Q: What does r²SCAN give for Li5Sr2Ag5 (No. 47)?
A: The ΔHf is -0.2 eV atom⁻¹.

Task: estimate the r²SCAN result for SrSi4O9 (No. 5).
Answer: ΔHf -3.1 eV atom⁻¹

Task: estimate the r²SCAN result for Sc2Fe3Si (No. 194).
Answer: ΔHf -0.4 eV atom⁻¹

Q: What does PET-OMat-S (machine-learned potential) give for RuRhCo (No. 107)?
A: The ΔHf is 0.1 eV atom⁻¹.

Task: estimate the r2SCAN+rVV10 result for enargite-type Cu3SbS4.
Answer: ΔHf -0.3 eV atom⁻¹
Experimentally, Cu3SbS4 (I-42m) has a formation enthalpy of -248 kJ/mol (powder, 298 K, EMF).

Q: What does r2SCAN+U+rVV10 give for Tl2WBr4Cl2 (No. 12)?
A: The ΔHf is -0.9 eV atom⁻¹.

Q: What does r²SCAN give for Gd3Lu13O24 (No. 5)?
A: The ΔHf is -3.8 eV atom⁻¹.

Q: What does r2SCAN+rVV10 give for YInI4 (No. 12)?
A: The ΔHf is -1.2 eV atom⁻¹.

Task: estimate the MACE-MPA-0 (machine-learned potential) result for Ga2Al4P3As3 (No. 156).
Answer: ΔHf -0.5 eV atom⁻¹

Q: What does r²SCAN give for BaGaAlH2 (P3m1)?
A: The ΔHf is -0.5 eV atom⁻¹.

Task: estimate the BEEF-vdW result for SrPt3P (No. 107).
Answer: ΔHf -0.8 eV atom⁻¹

Q: What does PET-OMat-S (machine-learned potential) give for NiFe8Pt3 (No. 10)?
A: The ΔHf is -0.1 eV atom⁻¹.

Task: estimate the r²SCAN result for Ag2MgGeO4 (Pc).
Answer: ΔHf -1.5 eV atom⁻¹

Task: estimate the r²SCAN result for Ba3NdRu2O9 (No. 176).
Answer: ΔHf -2.5 eV atom⁻¹

Task: estimate the r2SCAN+rVV10 result for CeCI (No. 12).
Answer: ΔHf -1.0 eV atom⁻¹

Task: estimate the r²SCAN result for Re3Fe2 (No. 213).
Answer: ΔHf 0.1 eV atom⁻¹

Task: estimate the GGA-PBEsol result for Li2Ca6Sc4O11 (No. 166).
Answer: ΔHf -2.8 eV atom⁻¹

Q: What does B3LYP give for NaAsS2 (No. 14) (remark: it relaxed far from the starting structure)?
A: The ΔHf is -0.7 eV atom⁻¹.

Task: estimate the r2SCAN+rVV10 result for Na2TeI6 (Fddd).
Answer: ΔHf -0.7 eV atom⁻¹

Q: What does r2SCAN+rVV10 give for NbRuTe4 (Pmn21)?
A: The ΔHf is -0.4 eV atom⁻¹.

Q: What does MS-PBEl give for Cd4Ag (I4/m)?
A: The ΔHf is 0.0 eV atom⁻¹.

Task: estimate the MACE-MPA-0 (machine-learned potential) result for MnFeCo2As2 (Pmc21).
Answer: ΔHf -0.2 eV atom⁻¹

Q: What does r²SCAN give for SrCe2N3 (No. 194)?
A: The ΔHf is -1.5 eV atom⁻¹.

Task: estimate the GGA-PBEsol result for Ba2AuBi (No. 225).
Answer: ΔHf -0.9 eV atom⁻¹